Computed values

Crystal & Space group & Method & Result & observed \\
\hline
Ca2La3Ge3 & No. 193 & r2SCAN meta-GGA & energy above hull 0.0 meV/atom; states at Fermi level 0.11 per eV per atom; unenhanced Sommerfeld coefficient 2.16 mJ/(mol K²); density 5.05 g/cm³ & - \\
Y2MgPd & No. 123 & r2SCAN meta-GGA & energy above hull 39 meV/atom; cohesive energy 4.01 eV/atom; states at Fermi level 0.58 per eV per atom; unenhanced Sommerfeld coefficient 5.44 mJ/(mol K²); density 5.24 g/cm³ & - \\
Sr4MnP4 & No. 137 & r2SCAN+rVV10 & energy above hull 90 meV/atom; cohesive energy 3.95 eV/atom; states at Fermi level 0.27 per eV per atom; unenhanced Sommerfeld coefficient 5.67 mJ/(mol K²); density 3.64 g/cm³ & - \\
ZnAlB & P3m1 & r2SCAN meta-GGA & energy above hull 68 meV/atom; cohesive energy 3.72 eV/atom; states at Fermi level 0.18 per eV per atom; unenhanced Sommerfeld coefficient 1.32 mJ/(mol K²); density 4.63 g/cm³ & - \\
HfTaSi2As2 & No. 99 & r2SCAN meta-GGA & energy above hull 6 meV/atom; cohesive energy 5.55 eV/atom; states at Fermi level 0.23 per eV per atom; unenhanced Sommerfeld coefficient 3.30 mJ/(mol K²); density 9.30 g/cm³; formation energy with spin-orbit coupling -0.650 eV/atom & - \\
UBi & R-3m & r2SCAN+rVV10 & energy above hull 0.0 meV/atom; cohesive energy 4.64 eV/atom; states at Fermi level 0.19 per eV per atom; unenhanced Sommerfeld coefficient 0.92 mJ/(mol K²); density 11.23 g/cm³; formation energy with spin-orbit coupling -0.326 eV/atom & UBi (Fm-3m): formation enthalpy = -117.2 kJ/mol, or -0.6071 eV/atom (298.15 K, National Bureau of Standards selected thermochemical value); UBi (tetragonal): density = 13.6 g/cm³ \\
BaPd2In9 & No. 191 & r2SCAN meta-GGA & energy above hull 77 meV/atom; cohesive energy 3.04 eV/atom; states at Fermi level 0.39 per eV per atom; unenhanced Sommerfeld coefficient 11.2 mJ/(mol K²); density 7.47 g/cm³ & - \\
MgRu2Ga2 & P4/mbm & r2SCAN meta-GGA & energy above hull 57 meV/atom; cohesive energy 4.26 eV/atom; states at Fermi level 0.17 per eV per atom; unenhanced Sommerfeld coefficient 2.05 mJ/(mol K²); density 8.10 g/cm³ & - \\
Au4Zn3 & Im-3m & r2SCAN meta-GGA & energy above hull 36 meV/atom; cohesive energy 2.76 eV/atom; states at Fermi level 0.29 per eV per atom; unenhanced Sommerfeld coefficient 4.76 mJ/(mol K²); density 13.77 g/cm³; formation energy with spin-orbit coupling -0.172 eV/atom & - \\
La3Cu4In7 & No. 12 & r2SCAN meta-GGA & energy above hull 31 meV/atom; cohesive energy 3.59 eV/atom; states at Fermi level 0.45 per eV per atom; unenhanced Sommerfeld coefficient 15.0 mJ/(mol K²); density 7.72 g/cm³ & - \\
MgZr7H16 & No. 225 & r2SCAN meta-GGA & energy above hull 13 meV/atom; cohesive energy 3.87 eV/atom; states at Fermi level 0.27 per eV per atom; unenhanced Sommerfeld coefficient 15.4 mJ/(mol K²); density 5.16 g/cm³ & - \\
MnRh2Zn & No. 123 & r2SCAN meta-GGA & energy above hull 6 meV/atom; cohesive energy 4.35 eV/atom; states at Fermi level 0.64 per eV per atom; unenhanced Sommerfeld coefficient 6.08 mJ/(mol K²); density 10 g/cm³ & - \\
Ca3PaNp2N6 & No. 12 & r2SCAN meta-GGA & energy above hull 20 meV/atom; cohesive energy 5.76 eV/atom; states at Fermi level 0.17 per eV per atom; unenhanced Sommerfeld coefficient 4.9 mJ/(mol K²); density 8.13 g/cm³; formation energy with spin-orbit coupling -1.593 eV/atom & - \\
Ba2Pd4SnSb3 & No. 115 & r2SCAN meta-GGA & energy above hull 0.0 meV/atom; cohesive energy 3.99 eV/atom; states at Fermi level 0.50 per eV per atom; unenhanced Sommerfeld coefficient 11.7 mJ/(mol K²); density 8.04 g/cm³; formation energy with spin-orbit coupling -0.845 eV/atom & - \\
La2Rh3 & Fdd2 & r2SCAN meta-GGA & energy above hull 104 meV/atom; cohesive energy 5.50 eV/atom; states at Fermi level 0.97 per eV per atom; unenhanced Sommerfeld coefficient 11.45 mJ/(mol K²); density 9.12 g/cm³ & - \\
Zr4In5Al2 & No. 10 & r2SCAN meta-GGA & energy above hull 45 meV/atom; cohesive energy 4.23 eV/atom; states at Fermi level 0.52 per eV per atom; unenhanced Sommerfeld coefficient 13.4 mJ/(mol K²); density 7.08 g/cm³ & - \\
Bi6OsO12 & No. 148 & r2SCAN meta-GGA & energy above hull 9 meV/atom; cohesive energy 4.20 eV/atom; states at Fermi level 0.14 per eV per atom; unenhanced Sommerfeld coefficient 6.5 mJ/(mol K²); density 9.38 g/cm³; formation energy with spin-orbit coupling -1.111 eV/atom & - \\
Pt2ZrAl & No. 62 & r2SCAN meta-GGA & energy above hull 102 meV/atom; cohesive energy 6.30 eV/atom; states at Fermi level 0.32 per eV per atom; unenhanced Sommerfeld coefficient 3.04 mJ/(mol K²); density 12.57 g/cm³; formation energy with spin-orbit coupling -1.120 eV/atom & - \\
Yb3Co & No. 62 & r2SCAN meta-GGA & energy above hull 84 meV/atom; cohesive energy 2.65 eV/atom; states at Fermi level 1.52 per eV per atom; unenhanced Sommerfeld coefficient 14.36 mJ/(mol K²); density 9.25 g/cm³; formation energy with spin-orbit coupling 0.012 eV/atom & - \\
BaLaMn2O5 & P4/mmm & r2SCAN+U & energy above hull 0.0 meV/atom; states at Fermi level 0.08 per eV per atom; unenhanced Sommerfeld coefficient 1.71 mJ/(mol K²); density 6.22 g/cm³ & - \\
ScAgGe & No. 187 & r2SCAN meta-GGA & energy above hull 120 meV/atom; cohesive energy 4.07 eV/atom; states at Fermi level 0.15 per eV per atom; unenhanced Sommerfeld coefficient 1.08 mJ/(mol K²); density 6.66 g/cm³ & - \\
Y4GaSi3 & No. 25 & r2SCAN meta-GGA & energy above hull 4 meV/atom; cohesive energy 5.04 eV/atom; states at Fermi level 0.49 per eV per atom; unenhanced Sommerfeld coefficient 9.28 mJ/(mol K²); density 4.75 g/cm³ & - \\
face-centered cubic potassium metal (K) & - & r2SCAN meta-GGA & energy above hull 0.0 meV/atom; cohesive energy 0.85 eV/atom; states at Fermi level 0.73 per eV per atom; unenhanced Sommerfeld coefficient 1.71 mJ/(mol K²); density 0.85 g/cm³ & K (Im-3m): cohesive energy = 89.9 kJ/mol (0 K), density = 860 kg/m³ (at STP); K (bcc, Im-3m): Sommerfeld coefficient = 2.08 mJ/(mol K²) (low-temperature heat capacity) \\
Cs2AgYbBr6 & No. 225 & r2SCAN+rVV10 & energy above hull 0.0 meV/atom; cohesive energy 3.31 eV/atom; states at Fermi level 0.27 per eV per atom; unenhanced Sommerfeld coefficient 6.3 mJ/(mol K²); density 5.02 g/cm³; formation energy with spin-orbit coupling -1.732 eV/atom & - \\
Sc2NbCrC3 & Cmcm & r2SCAN meta-GGA & energy above hull 59 meV/atom; cohesive energy 6.38 eV/atom; states at Fermi level 0.34 per eV per atom; unenhanced Sommerfeld coefficient 5.53 mJ/(mol K²); density 5.08 g/cm³ & - \\
Hf4BiSbAs2 & No. 187 & r2SCAN meta-GGA & energy above hull 0.0 meV/atom; cohesive energy 5.33 eV/atom; states at Fermi level 0.24 per eV per atom; unenhanced Sommerfeld coefficient 4.48 mJ/(mol K²); density 11.26 g/cm³; formation energy with spin-orbit coupling -0.821 eV/atom & - \\
Zr6CoRh & No. 139 & r2SCAN meta-GGA & energy above hull 29 meV/atom; cohesive energy 5.81 eV/atom; states at Fermi level 0.68 per eV per atom; unenhanced Sommerfeld coefficient 12.88 mJ/(mol K²); density 7.34 g/cm³ & - \\
Mg3Ru2 & No. 213 & r2SCAN meta-GGA & energy above hull 0.0 meV/atom; cohesive energy 3.68 eV/atom; states at Fermi level 0.36 per eV per atom; unenhanced Sommerfeld coefficient 4.30 mJ/(mol K²); density 5.53 g/cm³ & - \\
TaNb5Rh2 & No. 115 & r2SCAN meta-GGA & energy above hull 0.0 meV/atom; cohesive energy 6.70 eV/atom; states at Fermi level 0.51 per eV per atom; unenhanced Sommerfeld coefficient 9.68 mJ/(mol K²); density 10.37 g/cm³; formation energy with spin-orbit coupling -0.327 eV/atom & - \\
Rb2K3O3 & Cm & r2SCAN+rVV10 & energy above hull 131 meV/atom; cohesive energy 2.68 eV/atom; states at Fermi level 0.71 per eV per atom; unenhanced Sommerfeld coefficient 13.36 mJ/(mol K²); density 2.46 g/cm³ & - \\
Sr2PdCu2 & C2/m & r2SCAN meta-GGA & energy above hull 50 meV/atom; cohesive energy 3.34 eV/atom; states at Fermi level 0.41 per eV per atom; unenhanced Sommerfeld coefficient 4.85 mJ/(mol K²); density 5.48 g/cm³ & - \\
Y3AgSn3 & No. 12 & r2SCAN meta-GGA & energy above hull 43 meV/atom; cohesive energy 4.30 eV/atom; states at Fermi level 0.49 per eV per atom; unenhanced Sommerfeld coefficient 8.05 mJ/(mol K²); density 6.68 g/cm³; formation energy with spin-orbit coupling -0.731 eV/atom & - \\